Calculated properties

Within r²SCAN+rVV10 shifted to the HSE06 gap, Na3LaU2Te6 in C2/m is found to have a n(0) of 2.73, a high-frequency dielectric constant of 7.47, a refractive index at 589 nm of 2.53, a long-wavelength Δn of 0.435, a birefringence at 589 nm of 0.080 and a direct absorption onset at α = 1 μm⁻¹ of 1.28 eV.
La4AgZn3 in P4/mmm was studied in DFT (r2SCAN), where its imaginary dielectric function ε2 (interband only) at 0.5 eV equals 68, its imaginary dielectric function ε2 (interband only) at 0.75 eV equals 39, its imaginary dielectric function ε2 (interband only) at 1 eV equals 31, its imaginary dielectric function ε2 (interband only) at 1.25 eV equals 30, its imaginary dielectric function ε2 (interband only) at 1.5 eV equals 26 and its imaginary dielectric function ε2 (interband only) at 2 eV equals 19.
Ir2Al3 in P-3m1 was studied in hybrid DFT (HSE06), where its wavenumber of the lowest-lying optical phonon at the Brillouin zone centre (negative if imaginary) equals 134.1 cm⁻¹.
YAuAl2 in Cmcm was studied in DFT (r2SCAN), where its electron-phonon coupling strength λ equals 0.234 and its electronic MFP λe (T = 300 K) equals 13.22 nm.
Within DFT-PBEsol, ZrMnCoGe in F-43m is found to have a wavenumber of the lowest-lying optical phonon at the Brillouin zone centre (negative if imaginary) of 198.2 cm⁻¹.
NaYS2 in R-3m (at 600 K) was studied in DFT (r2SCAN), where its κph equals 2.2 W/mK, its lattice thermal conductivity without isotope scattering equals 2.2 W/mK, its κ_lat (grain size 100 nm) equals 1.9 W/mK, its thermal diffusivity α (lattice only) equals 1.2 mm²/s, its isochoric heat capacity per unit volume equals 1.79 MJ/(m³ K) and its mode-heat-capacity-weighted average anharmonic linewidth as a percentage of frequency equals 4.3.
Within DFT (r2SCAN), Sr2MgGe2O7 melilite is found to have an average electronic dielectric constant of 2.90, an average static dielectric constant of 8.8, a mean polar phonon frequency of 49 meV and a mean phonon energy of 44 meV. Experiment gives Sr2MgGe2O7 (P-421m) a static permittivity of 8.56 (polycrystal, microwave dielectric measurement).
PrRhSi2 in Cmcm was studied in DFT (r2SCAN), where its mean imaginary dielectric constant ε₂ due to interband transitions at wavelengths of 800 to 2500 nm equals 23.
RbNaNi2Cl8 in R-3 was studied in r²SCAN+U+rVV10, where its Rb 4p PDOS per atom integrated over occupied states equals 6.0, its rubidium 4p band centre (filled states only, valence band top at zero) equals -8.50 eV, its Ni 3d PDOS per atom integrated over occupied states equals 8.1, its nickel 3d band centre (filled states only, valence band top at zero) equals -4.04 eV, its Cl 3p PDOS per atom integrated over occupied states equals 5.5 and its chlorine 3p band centre (filled states only, valence band top at zero) equals -1.43 eV.
A Se vacancy defect in Bi4GeSe7 in P-3m1 (2d (1/3, 2/3, z) with z = 0.65, growth limit where the defect's ΔHf is lowest) was studied in r²SCAN+rVV10 with HSE06 band edges (remark: By its imaginary polar vibration the perfect crystal would distort at 0 K, and these numbers are for the undistorted form), where its ΔEf(q = +2) with the Fermi energy at the VBM equals 0.54 eV and its ΔEf(q = 0) with the Fermi energy at the VBM equals 1.36 eV.
Ba4PN in P2/m was studied in r²SCAN+rVV10, where its distance to the convex hull equals 81 meV/atom, its crystal binding energy relative to isolated atoms equals 3.64 eV per atom and its crystal density equals 3.92 g cm⁻³.
Within DFT (r2SCAN), Li4ZnReO6 in C2 is found to have a distance to the convex hull of 56 meV/atom, a crystal binding energy relative to isolated atoms of 4.67 eV per atom, a crystal density of 5.74 g cm⁻³ and a ΔEf with SOC of -1.972 eV per atom.
BaCo2GeAs in I4mm was studied in DFT (r2SCAN), where its largest local spin moment inside an integration sphere equals 1.02 μ_B and its energy difference E_non-AM − EAM between the most stable non-altermagnetic and altermagnetic orders equals -48 meV per magnetic atom.
Within DFT (r2SCAN), palladium monoselenide in P4_2/mmc is found to have an ωp of 1.30 eV, an rms band velocity at the Fermi level of 2.70 ×10⁵ m/s, a ρ0 × λ of 87.3 ×10⁻¹⁶ Ω m², a smallest intraband plasma frequency of 1.16 eV, a maximum Drude plasma frequency of 1.53 eV and a best-axis ρλ of 61.1 ×10⁻¹⁶ Ω m².
Within DFT (r2SCAN), NaMnCl3 in R-3 is found to have a V/N of 23.2 Å3/atom. In the lab, NaMnCl3 (R-3) shows a volume of 23.36 Å³/atom (diffraction).
Cs5AgO2Se in P4/mmm was studied in r²SCAN+rVV10, where its bulk modulus divided by modulus of rigidity equals 2.71, its longitudinal wave velocity equals 2.76 km s⁻¹, its shear wave velocity equals 1.37 km s⁻¹, its average sound velocity equals 1.54 km s⁻¹, its ΘD equals 138 K and its minimum lattice thermal conductivity equals 0.28 W/mK.